DFT results

When C₁₄H₁₂ClN₅ in P1̄, no. 2 is calculated with r2SCAN+rVV10, the electron occupation of the 3p subshell per chlorine atom is 5.0 and the VBM-referenced center of mass of the occupied Cl 3p partial DOS is -3.71 eV. When Sc3PdIn3Ge2 in P-62m is calculated with DFT-r2SCAN, the electron occupation of the 5p subshell per indium atom is 2.3, the occupied In 5p band centre relative to EF is -3.89 eV, the electron occupation of the 4s subshell per germanium atom is 1.3, the occupied Ge 4s band centre relative to EF is -9.30 eV, the electron occupation of the 4p subshell per germanium atom is 3.2 and the occupied Ge 4p band centre relative to EF is -3.40 eV. In the lab, V5Si3 (I4/mcm) shows a volume of 13.21 Å³/atom (diffraction). We ran DFT-r2SCAN on D88 V₅Si₃ and found that its average volume per atom is 13.1 Å^3/atom. When Ni₄PtPdMn₄ in P4/m, no. 83 is calculated with PET-OMat-S (machine-learned potential), the average volume per atom is 12.9 Å^3/atom. We ran DFT-r2SCAN on Zr₂ScSb in Cmcm, no. 63 and found that its calculated SOC-corrected band gap is 0.00 eV. We ran PBEsol + spin-orbit coupling on LaIr2GeSi in I4mm and found that its Drude plasma frequency is 3.8 eV, its ⟨v_F²⟩^(1/2) is 0.51 ×10⁶ m/s, its ω_log is 17 meV, its root-mean-square phonon energy ħω_2 weighted by electron–phonon coupling is 22 meV, its λ⟨ω²⟩ is 140 meV² and its phonon energy ħω where cumulative λ(ω) reaches λ/2 is 15 meV. When a Cu₂LaSrAs₂(112̄0) slab in P3̄m1, no. 164 (4.2 Å thick) is calculated with SG4 (remark: doubtful: it includes the strain energy of another functional's geometry), the γ_surf is 1.14 J/m^2. We ran DFT-r2SCAN on HfMnMgSe₄ in Imma, no. 74 and found that its Mg RMS displacement per axis at 298 K is 0.116 Å, its Mn RMS displacement per axis at 298 K is 0.136 Å, its Hf RMS displacement per axis at 298 K is 0.110 Å and its Se RMS displacement per axis at 298 K is 0.105 Å. We ran GAM on NbO₂F in Imma, no. 74 and found that its average volume per atom is 15.4 Å^3/atom. We ran DFT-r2SCAN on TiNbSi2As2 in P4mm and found that its cell parameter a is 3.482 Å and its unit-cell edge length c is 7.882 Å. We ran DFT-r2SCAN on MoTa₂N₃ in R32, no. 155 (under uniaxial strain of +2% in the [0001] direction, other dimensions fixed) and found that its lowest zone-center optical phonon frequency (negative if imaginary) is 186.9 cm⁻¹. When In2SbAs in P-4m2 is calculated with r2SCAN+rVV10, the average volume per atom is 31.3 Å^3/atom. When InAg₂Gd₂ in P4/mbm, no. 127 (lattice parameters set to Gd₂Ni₂In values) is calculated with PET-OMat-S (machine-learned potential), the K0 is 118 GPa. We ran DFT-r2SCAN on Ti₁₁Ba₄O₂₆ in P1, no. 1 (remark: signs depend on the cell's orientation) and found that its bare electronic contribution to r61 is -0.12 pm/V, its bare electronic contribution to r23 is -0.25 pm/V, its bare electronic contribution to r33 is -0.24 pm/V, its bare electronic contribution to r13 is -0.20 pm/V, its bare electronic contribution to r11 is 0.10 pm/V and its bare electronic contribution to r21 is 0.05 pm/V. When CuPS3 (P42/mnm) is measured, the band gap is 2.2 eV (298 K, UV-vis diffuse reflectance). When CuPS₃ in C2/m, no. 12 is calculated with r2SCAN+rVV10, the calculated Eg is 0.00 eV. When HfO₂ (001) [P4₂/nmc]/MoN (101̄0) [P6₃mc] is calculated with r2SCAN+rVV10 (remark: an idealized interface; this method failed its lab check), the relaxed-ion inverse interface capacitance is -0.7 m²/F and the relaxed-ion equivalent oxide thickness change ΔEOT is -0.2 Å. We ran r2SCAN+rVV10 on ScB₂ (0001) [P6/mmm]/LaCrO₃ (110) [Pnma] and found that its shortest nearest-neighbor distance across the interface is 2.06 Å and its interface dipole potential is 0.830 eV. We ran DFT-r2SCAN on the Nb_{V} defect in AgVZr in P4/nmm, no. 129 (on 1 of 8 sublattice sites) and found that its energy of substitution is 0.13 eV. When MgB2 (P6/mmm) is measured, the formation enthalpy is -13.3 kcal/mol, or -0.192 eV/atom (298 K). When AlB2-type MgB₂ is calculated with DFT-r2SCAN, the heat of formation is -0.18 eV atom⁻¹. When Al₂RuTi in F4̄3m, no. 216 (+2.25% biaxial strain parallel to (111), zero out-of-plane strain) is calculated with GLLB-SC, the effective mass of electrons is 0.42 m₀. When Ti₂BaKO₆ in Fm3̄m, no. 225 is calculated with DFT-HSE06, the lowest zone-center optical phonon frequency (negative if imaginary) is -400.4 cm⁻¹. When C₈H₁₈MnN₁₆O₆ in P1̄, no. 2 is calculated with r2SCAN+rVV10, the m*_DOS (electrons) is 8.5 m₀, the effective DOS Nc (T = 300 K) is 6.2e+20 per cm³, the energy separation to the next conduction band of the same spin is 0.00 eV, the E_CBM(opposite spin) − E_CBM is 0.01 eV, the density-of-states mass md* for holes is 10 m₀ and the effective valence band density of states (300 K) is 8.2e+20 per cm³. When glassy As₀.₂₄Te₀.₀₈Se₀.₆₈ is calculated with r2SCAN with HSE06's shift (remark: a learned potential made the glass), the n (λ = 1550 nm) is 2.974. When Pt₅NiV₂ in Pbam, no. 55 is calculated with DFT-r2SCAN, the absolute local spin moment on V including SOC is 1.63 Bohr magnetons, the absolute local spin moment on Ni including SOC is 0.60 Bohr magnetons and the total ms (with SOC) is 2.39 μB per formula unit.